Calculated properties

Compound; Space group; Case; lab value; Method; Remark; Result
InGaSiF6; P3m1; -; -; r2SCAN; -; "CV,m at 50 K 76.5 J/(mol K); CV,m at 100 K 107.1 J/(mol K); CV,m at 200 K 154.8 J/(mol K); CV,m at 298 K 181.8 J/(mol K); CV,m at 600 K 211.5 J/(mol K); CV,m at 1000 K 219.6 J/(mol K)"
Cu3Al; I4/mmm, no. 139; -; Cu3Al (phase not stated): heat capacity 96.4 J/(mol K) (298 K); PBEsol; -; "lowest zone-center optical phonon frequency (negative if imaginary) 154.3 cm⁻¹; coefficient of linear expansion at 300 K averaged over the three principal axes 14.40 ppm/K; Grüneisen constant γ at 300 K 2.014; isobaric heat capacity at 300 K 95.76 J/(mol K); entropy at 298.15 K 120.68 J/(mol K)"
TiNiRuGa; F-43m, no. 216; -; -; r2SCAN; -; "ΔE_hull 38 meV atom⁻¹; cohesive energy (E_coh) 5.21 eV per atom; density of states at the Fermi level 0.52 per eV per atom; bare electronic specific heat coefficient γ 4.96 mJ/(mol K²); density ρ 8.67 g/cm^3"
TiTaNiPd; P4mm, no. 99; -; -; r2SCAN; -; "ΔE_hull 49 meV atom⁻¹; cohesive energy (E_coh) 5.74 eV per atom; density of states at the Fermi level 0.49 per eV per atom; bare electronic specific heat coefficient γ 4.64 mJ/(mol K²); density ρ 11 g/cm^3; formation enthalpy with spin-orbit coupling -0.397 eV per atom"
SrCu3Al5; Cmcm, no. 63; -; -; r2SCAN; -; "ΔE_hull 50 meV atom⁻¹; cohesive energy (E_coh) 3.78 eV per atom; density of states at the Fermi level 0.30 per eV per atom; bare electronic specific heat coefficient γ 6.48 mJ/(mol K²); density ρ 4.32 g/cm^3"
La5Co2Au; I4/mcm, no. 140; -; -; r2SCAN; -; "ΔE_hull 68 meV atom⁻¹; cohesive energy (E_coh) 4.27 eV per atom; density of states at the Fermi level 0.72 per eV per atom; bare electronic specific heat coefficient γ 13.52 mJ/(mol K²); density ρ 7.83 g/cm^3; formation enthalpy with spin-orbit coupling -0.217 eV per atom"
ordered Ba1.5Sr0.5MgSi2O7; Cm, no. 8; -; -; r2SCAN; -; "phonon entropy at 50 K 19 J/(mol K); phonon entropy at 100 K 65 J/(mol K); phonon entropy at 200 K 156 J/(mol K); phonon entropy at 298 K 232 J/(mol K); phonon entropy at 600 K 402 J/(mol K); phonon entropy at 1000 K 544 J/(mol K)"
V3Mo; P4/mmm, no. 123; -; -; PBEsol+DMFT; -; Sommerfeld constant 18.020 mJ/(mol K²)
ZrNbAg2Ge4; P4mm; -; -; r2SCAN; -; "ΔE_hull 104 meV atom⁻¹; cohesive energy (E_coh) 4.44 eV per atom; density of states at the Fermi level 0.24 per eV per atom; bare electronic specific heat coefficient γ 4.56 mJ/(mol K²); density ρ 8.22 g/cm^3"
Au8Al3 co-doped with Zn (16 of 32 Au sites) and Sb (2 of 12 Al sites); -; -; -; r2SCAN; it fails the test of stability; "ΔV/V on formation from the elements 4.63 %; heat of formation -0.1913 eV/atom; signed distance to the convex hull of competing phases (negative if stable) 0.0997 eV/atom"
CrP; I41md, no. 109; -; -; PBEsol+DMFT; -; Sommerfeld constant 6.454 mJ/(mol K²)
Mn2Se3S; Pm; -; -; r²SCAN+rVV10; -; "CV,m at 50 K 36.6 J/(mol K); CV,m at 100 K 87.0 J/(mol K); CV,m at 200 K 127.2 J/(mol K); CV,m at 298 K 138.6 J/(mol K); CV,m at 600 K 147.0 J/(mol K); CV,m at 1000 K 148.8 J/(mol K)"
Bi8Se9; R-3m; -; standard entropy 880.3 J/(mol K) (powder, 298 K, EMF of concentration cells); r²SCAN+rVV10; -; "phonon entropy at 50 K 162 J/(mol K); phonon entropy at 100 K 371 J/(mol K); phonon entropy at 200 K 638 J/(mol K); phonon entropy at 298 K 801 J/(mol K); phonon entropy at 600 K 1093 J/(mol K); phonon entropy at 1000 K 1309 J/(mol K)"
ordered Ba0.5Sr0.5NbO3; Fm-3m, no. 225; under 5 GPa; -; PBEsol+DMFT; -; Sommerfeld constant 3.935 mJ/(mol K²)
CaMg3Al2; C2/m; -; -; r2SCAN; -; "ΔE_hull 100 meV atom⁻¹; cohesive energy (E_coh) 2.48 eV per atom; density of states at the Fermi level 0.39 per eV per atom; bare electronic specific heat coefficient γ 5.46 mJ/(mol K²); density ρ 2.01 g/cm^3"
Ba2Zr7O16; R-3, no. 148; -; -; r2SCAN; -; "phonon entropy at 50 K 25 J/(mol K); phonon entropy at 100 K 108 J/(mol K); phonon entropy at 200 K 308 J/(mol K); phonon entropy at 298 K 485 J/(mol K); phonon entropy at 600 K 865 J/(mol K); phonon entropy at 1000 K 1170 J/(mol K)"